Formula; Symmetry; Case; Method; Remark; Result; measured
K6HgCl8; Fm-3m; -; r2SCAN+rVV10; -; "rigidity modulus 9 GPa; Young's modulus 24 GPa"; -
Li8SbS6; R-3; -; r²SCAN; -; separation of the two highest valence bands in the VBM spin channel 0.83 eV; -
La2Co3; Cmce, no. 64; -; r²SCAN; -; "relative change in magnetic moment per unit volumetric strain, (dM/M)/(dV/V) 0.91; bulk modulus (K) 63.3 GPa"; -
Ge(TeO3)2; P21/c, no. 14; -; r²SCAN; -; "Ge RMS displacement per axis at 298 K 0.081 Å; Te RMS displacement per axis at 298 K 0.087 Å; O RMS displacement per axis at 298 K 0.102 Å"; -
CuIrGeS4; Imma; -; GGA-PBEsol; doubtful; total (electronic + ionic) dielectric constant 16.2; -
Ni3In2Ge; P6/mmm, no. 191; on the lattice of Ni3In2Sn; GGA-PBEsol; -; magnetic moment per atom 0.00 μB/atom; -
Ba2Pd6BP; R-3m; -; r²SCAN; -; "L* value 74; CIELAB red-green coordinate a* 5; CIELAB b* (+ yellow, − blue) 5; CIELAB chroma C* 7"; -
AgC2S2O6F6 (silver(II) triflate); P-1, no. 2; -; r2SCAN+rVV10; -; "slope of ω(P) for the highest-energy phonon 2.5 cm-1/GPa; mode gamma of the highest-energy phonon 0.03; lowest mode gamma of vibrations at 50 cm-1 or higher -0.02; elastic bulk modulus 17 GPa"; -
LiSbS2; C2/c, no. 15; -; r2SCAN+SOC; -; "valence-band spin splitting Δ_v 0.00 meV; valence-band spin-splitting coefficient α 0.00 eV Å; spin splitting Δ_CB 0.00 meV; conduction band spin splitting parameter α_c 0.00 eV Å"; -
ZrRhP; P21/m, no. 11; -; r²SCAN; -; "volume-normalised absorption cross-section of a small spherical particle in water over 400–700 nm 10 μm²/μm³; volume-normalised absorption cross-section of a small spherical particle in water over 700–1350 nm 3.4 μm²/μm³"; -
B2 nickel monoaluminide; -; -; r²SCAN; -; "real permittivity ε′ at 633 nm 1.7; imaginary part of the relative permittivity at 633 nm 6.2"; -
glassy 52.1ZrO2–43.8HfO2–4.2La2O3 (mol%); -; -; r2SCAN+rVV10; a learned potential made the glass; "harmonic specific heat at 500 K 0.406 J/g·K; harmonic specific heat at 600 K 0.419 J/g·K"; -
HfCu2Ga3; Cmmm, no. 65; -; r²SCAN; -; "Hf 5d electron count per atom (filled states) 3.4; DOS-weighted average of E − E_F over occupied Hf 5d states -2.52 eV; Cu 3d electron count per atom (filled states) 9.7; DOS-weighted average of E − E_F over occupied Cu 3d states -3.35 eV; Ga 4s electron count per atom (filled states) 1.1; DOS-weighted average of E − E_F over occupied Ga 4s states -6.85 eV"; -
NaVBr6; F-43m; -; GW (G0W0@r2SCAN); -; "calculated smallest direct gap 1.641 eV; median energy of optical excitations 2.837 eV"; -
Sn2O(SO4); P-421c; La on Sn's site, site 8e at 0.01 0.16 0.13, in the growth that favours it most; r2SCAN with HSE06 band edges; further charges may be stable; E_form at the VBM (q = +1) -0.49 eV; -
ZrSnO3; R-3, no. 148; electrons as charge carriers; HSE06+SOC; -; "Seebeck coefficient α for a doping density of 1e+18/cm³ at 900 K -798 uV/K; Seebeck coefficient α for a doping density of 1e+19/cm³ at 900 K -600 uV/K; Seebeck coefficient α for a doping density of 1e+20/cm³ at 900 K -401 uV/K; Seebeck coefficient α for a doping density of 1e+21/cm³ at 900 K -202 uV/K"; -
Cu6AgIn; P-6m2; -; r²SCAN; metallic, and in good metals electrons carry most of the heat; "electron thermal conductivity k_e at 300 K (WF law) 170 W/mK; K/μ 3.58; compressional wave velocity 4.41 km s⁻¹; speed of sound (transverse waves) 1.99 km s⁻¹; mean acoustic wave velocity 2.24 km s⁻¹; θ_Debye 281 K; minimum lattice thermal conductivity κ_min 0.83 W/mK"; -
Fr6OTe2; P-3m1, no. 164; -; r2SCAN+rVV10; -; "mean Bader charge on francium atoms 0.72 e; mean Bader charge on oxygen atoms -1.48 e; mean Bader charge on tellurium atoms -1.43 e"; -
V3Cr4; R-3, no. 148; +1% uniaxial strain along [0001], other dimensions held; r²SCAN; -; "average nearest-neighbour interatomic distance 2.482 Å; shortest Cr–X distance (X in the first shell) 2.477 Å; longest Cr–X distance (X = first-shell neighbor) 2.528 Å"; -
Sr2Mg12Sn7; P-3, no. 147; -; r²SCAN; -; ρ × λ (worst axis) 398 ×10⁻¹⁶ Ω m²; -
Nb2O3 (niobium sesquioxide); C2/c, no. 15; -; HSE06+SOC; -; "thermopower of the undoped material at 300 K assuming DOS-proportional scattering -9 uV/K; thermopower of the undoped material at 600 K assuming DOS-proportional scattering -34 uV/K; thermopower of the undoped material at 900 K assuming DOS-proportional scattering -47 uV/K"; -
defect chalcopyrite cadmium thiogallate; I-4, no. 82; -; r2SCAN+rVV10; -; calculated E_gap 2.76 eV; "band gap 3.44 eV (298 K, direct; nature of gap disputed, absorption)"
mullite-type Bi2Ga4O9; -; -; GW (G0W0@r2SCAN); -; "calculated E_g^dir 4.83 eV; quasi-particle pole strength at the valence band top 0.78; quasiparticle renormalization factor Z at the CBM 0.83; calculated band gap with SOC 4.66 eV; calculated minimum vertical band gap in the presence of SOC 4.68 eV"; band gap 2.75 eV (powder)
Al3BC3; P63cm; -; r²SCAN; without LO-TO splitting; ω_max(Γ) 1675 1/cm; -